At the r²SCAN+rVV10 level, Ge3Sb4 (R-3m) shows a mass density of 6.72 g/cm³, an energy relative to competing phases of 190 meV/atom, a cohesive energy of 3.15 eV/atom and a DOS at E_F of 0.40 per eV per atom.
According to r2SCAN, Rb4PrBi(IO3)10 (C2) has a mass density of 5.03 g/cm³ and an energy relative to competing phases of 0 meV/atom.
According to r²SCAN+rVV10, non-crystalline As33Te67 (remark: a learned potential made the glass) has a ρ of 5.450 g/cm³, a Young's modulus (Y) of 18.004 GPa, a mean coordination number (MCN) of 2.433, a mean nearest-neighbour bond distance of 2.694 angstrom and a per-atom formation energy of 0.122 eV/atom.
According to r2SCAN, Sr4RuO6 (R-3c) has a mass density of 5.59 g/cm³, an energy relative to competing phases of -2 meV/atom and a cohesive energy of 5.36 eV/atom.
At the r²SCAN+rVV10 level, non-crystalline Zr0.54Hf0.46O0.959N0.694 (remark: a learned potential made the glass) shows a ρ of 7.535 g/cm³, a Young's modulus (Y) of 149.836 GPa, an average cation coordination number of 5.942, a mean nearest-neighbour bond distance of 2.143 angstrom and a per-atom formation energy of -2.791 eV/atom.
At the r²SCAN+rVV10 level, BaAgAuSb2 (I-4m2) shows a mass density of 8.45 g/cm³.
According to r2SCAN, Zr2Co2Cd (P4/mbm) has a mass density of 7.94 g/cm³, an energy relative to competing phases of 46 meV/atom, a cohesive energy of 4.59 eV/atom and a DOS at E_F of 0.83 per eV per atom.
At the r2SCAN level, MgGeTeO6 (P321) shows a mass density of 5.65 g/cm³ and a cohesive energy of 4.56 eV/atom.
According to r²SCAN+rVV10, Zn3Bi2 (P42/nmc) (no spin) has a mass density of 7.78 g/cm³, a cohesive energy of 1.85 eV/atom and a DOS at E_F of 0.097 per eV per atom.
According to a learned potential, non-crystalline Ge36S64 has a ρ of 2.769 g/cm³, a total atomic number density of 35.73 atoms/nm³ and an average CN of 2.69.
At the r2SCAN level, Y2Co7 (R-3m) shows a mass density of 7.57 g/cm³, an energy relative to competing phases of 35 meV/atom and a cohesive energy of 4.68 eV/atom.
According to r2SCAN, ordered In0.5Ga1.5O3 (P-1) has a mass density of 6.13 g/cm³, an energy relative to competing phases of 12 meV/atom and a cohesive energy of 4.81 eV/atom.
At the r²SCAN+rVV10 level, non-crystalline 69SnO2·31ZnO (remark: a learned potential made the glass) shows a ρ of 6.309 g/cm³, a Young's modulus (Y) of 118.132 GPa, an average cation coordination number of 5.416, a mean nearest-neighbour bond distance of 2.048 angstrom and a per-atom formation energy of -1.709 eV/atom.
At the r2SCAN level, Rb2W3O9(SeO3) (P63) shows a mass density of 5.92 g/cm³, an energy relative to competing phases of -27 meV/atom and a cohesive energy of 5.58 eV/atom.
According to r2SCAN, VOF3 (I41/a) has a mass density of 3.10 g/cm³, an energy relative to competing phases of -28 meV/atom and a cohesive energy of 4.89 eV/atom. In the lab, VOF3 (phase not stated) shows a density of 2.459 g/cm³ (293 K, pycnometry).
According to r²SCAN+rVV10, non-crystalline Ge39Sb28Te13Se20 (remark: a learned potential made the glass) has a ρ of 5.39 g/cm³.
At the r2SCAN level, Ag2GeTeS2 (Imm2) shows a mass density of 5.26 g/cm³, an energy relative to competing phases of 25 meV/atom and a cohesive energy of 3.19 eV/atom.
According to r2SCAN, CoPdP (P4/nmm) has a mass density of 8.76 g/cm³, an energy relative to competing phases of -60 meV/atom, a cohesive energy of 4.61 eV/atom and a DOS at E_F of 0.23 per eV per atom.
At the r²SCAN+rVV10 level, ordered PbSe0.5Te0.5 (Pmn21) shows a mass density of 8.066 g/cm³, an average distance from each atom to its closest neighbor of 3.064 angstrom, a lattice parameter a of 4.473 angstrom, a b-axis length of 12.65 angstrom, a lattice parameter c of 4.519 angstrom and an average of the 3 shortest interatomic distances from the Pb site of 3.079 angstrom.
At the HSE06 level, CuAg3Cd2Ge2S2Te6 (P1) shows a mass density of 5.697 g/cm³, an average distance from each atom to its closest neighbor of 2.495 angstrom, a lattice parameter a of 7.500 angstrom, a b-axis length of 7.542 angstrom, a lattice parameter c of 8.628 angstrom and a mean separation ⟨d⟩ between copper and its 4 closest neighbors of 2.558 angstrom.
According to r²SCAN+D4, Bi2GeS4 (R3m) has a mass density of 5.88 g/cm³ and an energy relative to competing phases of 92 meV/atom.
At the r2SCAN level, amorphous Ni36Fe33Si17B14 (remark: a learned potential made the glass) shows a ρ of 7.24 g/cm³.
At the r²SCAN+rVV10 level, K2Ga3 (I4/mmm) shows a mass density of 3.57 g/cm³, an energy relative to competing phases of -27 meV/atom and a cohesive energy of 2.42 eV/atom.
At the r²SCAN+rVV10 level, non-crystalline Ge28Se62S10 (remark: a learned potential made the glass) shows a ρ of 3.91 g/cm³.
At the r2SCAN level, Sc2SbS (R3m) shows a mass density of 4.611 g/cm³, an average distance from each atom to its closest neighbor of 2.769 angstrom, a lattice parameter a of 3.830 angstrom, a lattice parameter c of 20.73 angstrom and an average of the 6 shortest interatomic distances from the S site of 2.754 angstrom.
According to r²SCAN+rVV10, LiN3 (C2/m) has a mass density of 1.95 g/cm³, an energy relative to competing phases of 51 meV/atom and a cohesive energy of 4.22 eV/atom. In the lab, it shows a density of 1.83 g/cm³ (298 K).
According to r2SCAN, Al8Si (I4/mmm) has a mass density of 2.88 g/cm³, an energy relative to competing phases of 64 meV/atom, a cohesive energy of 3.65 eV/atom and a DOS at E_F of 0.38 per eV per atom.
At the optB86b-vdW level, Bi2As2S3 (R-3m) shows a mass density of 6.39 g/cm³, an energy relative to competing phases of 53 meV/atom and a DOS at E_F of 0.06 per eV per atom.
According to r2SCAN, NaWF6 (Fm-3m) has a mass density of 3.729 g/cm³, an average distance from each atom to its closest neighbor of 1.948 angstrom, a lattice parameter a of 8.298 angstrom and an average of the 6 shortest interatomic distances from the W site of 1.906 angstrom. Experimentally, it has a = 8.18 Å (powder X-ray diffraction).
According to r2SCAN, Mg3NbO4 (Cmmm) has a mass density of 4.867 g/cm³, an average distance from each atom to its closest neighbor of 2.094 angstrom, a lattice parameter a of 6.205 angstrom, a b-axis length of 8.731 angstrom and an average of the 6 shortest interatomic distances from the Nb site of 2.236 angstrom.
At the r2SCAN level, a-Co43Cu14.2Nb14.2Ti14.2Zr14.2 (remark: a learned potential made the glass) shows a ρ of 7.82 g/cm³.
At the r2SCAN level, half-Heusler ZrCoAs (-2.4% biaxial strain in the (001) plane) shows a mass density of 7.895 g/cm³, an average distance from each atom to its closest neighbor of 2.487 angstrom, a shortest Zr–X distance (X in the first shell) of 2.487 angstrom, a largest Zr–ligand distance in the first coordination shell of 2.487 angstrom and a strain perpendicular to the (001) plane of 1.693 %.